DFT results

We ran r2SCAN+rVV10 on CaYbPI in R3m and found that its volume is 28.1 A^3/atom.
We ran r2SCAN on hexagonal TiW₃P₄ in P6̄m2, #187 and found that its volume is 14.6 A^3/atom.
When rhombohedral TlAg₂InCl₆ in R3, #146 is calculated with r2SCAN+rVV10, the volume is 25.9 A^3/atom.
When Fr3YbF6 in R-3m is calculated with r2SCAN, the volume is 25.9 A^3/atom.
We ran PBEsol on rhombohedral TaO (tantalum monoxide) in R3̄m, #166 (at 4 GPa) and found that its volume is 10.7 A^3/atom. Experiment gives TaO (Fm-3m) at ambient pressure a volume of 10.81 Å³/atom (diffraction).
We ran r2SCAN+rVV10 on orthorhombic BaPbMnS₃ in Cmcm, #63 and found that its volume is 26.4 A^3/atom.
We ran PBEsol on anatase (titanium dioxide) and found that its volume is 11.3 A^3/atom. Measurements on TiO2 (I41/amd) find a volume of 11.35 Å³/atom (298 K, diffraction).
We ran r2SCAN on cubic KNa₄Cu₃Cl₁₂ in Im3̄, #204 and found that its volume is 23.7 A^3/atom.
We ran r2SCAN on RbMgBiCl6 in P312 (at 1.5 GPa) and found that its volume is 29.4 A^3/atom.
We ran r2SCAN+SOC on hexagonal TiHf₄AlC₂ in P6̄m2, #187 and found that its volume is 16.6 A^3/atom.
When trigonal LiCoIrSi in P3m1, #156 (3 + 3 superlattice) is calculated with PBEsol, the volume is 11.0 A^3/atom.
When trigonal CsLuNb₆Cl₁₈ in P3̄1c, #163 is calculated with r2SCAN, the volume is 24.9 A^3/atom. Experimentally, it has a volume of 24.14 Å³/atom (diffraction).
When tetragonal LaHf₂Ga₂ in I4/mmm, #139 is calculated with r2SCAN+rVV10, the volume is 23.0 A^3/atom.
When monoclinic Cd₂SnHg₃Te₆ in Cm, #8 (at 2 GPa) is calculated with r2SCAN, the volume is 27.8 A^3/atom.
We ran r2SCAN on tetragonal La₂Ni₄Al₃Si in P4̄m2, #115 and found that its volume is 17.2 A^3/atom.
We ran r2SCAN+rVV10 on tetragonal Ag(XeF₂)₂(PF₆) in I4/mcm, #140 and found that its volume is 15.3 A^3/atom.